DFT results

Task: estimate the DFT (r2SCAN) result for ScPdSn (space group No. 190).
Answer: calculated density 7.70 g cm⁻³, decomposition energy (negative if stable) -37 meV per atom, E_coh per atom 4.68 eV/atom and N(E_F) 0.32 per eV per atom

Task: estimate the HSEsol result for SrRu2As2 (space group I4/mmm).
Answer: calculated band gap 0.00 eV
Measurements on it find a band gap of 0 eV (a metal, no gap).

Q: What does r²SCAN+D4 give for LiH2PO4·H2O (space group No. 4)?
A: The calculated band gap is 6.36 eV.

Q: What does PET-OMAD-S (machine-learned potential) give for Ca2N (space group R-3m) (-1.5% biaxial strain in the (0001) plane)?
A: The strain-induced change in total energy is 4.944 meV per atom and the ⟨σ_∥⟩ (tension positive) is -2.161 GPa.

Task: estimate the DFT (PBEsol) result for galena (lead sulfide) (remark: doubtful).
Answer: average linear CTE at room temperature 20.72 ppm/K
Measurements on it find a linear thermal expansion coefficient of 20 10⁻⁶/K (rock-salt, 300 K).

Q: What does DFT (r2SCAN) give for BiAlO4 (space group No. 109)?
A: The V/N is 11.2 Å^3/atom.

Q: What does PET-MAD-S 1.6 (machine-learned potential) give for AlB2-type yttrium diboride (+0.75% equibiaxial strain in (10-10))?
A: The V/N is 12.4 Å^3/atom.
In the lab, unstrained YB2 (P6/mmm) shows a volume of 11.98 Å³/atom (diffraction).

Task: estimate the DFT (r2SCAN) result for NaTl3W2O8 (space group No. 164).
Answer: V/N 17.9 Å^3/atom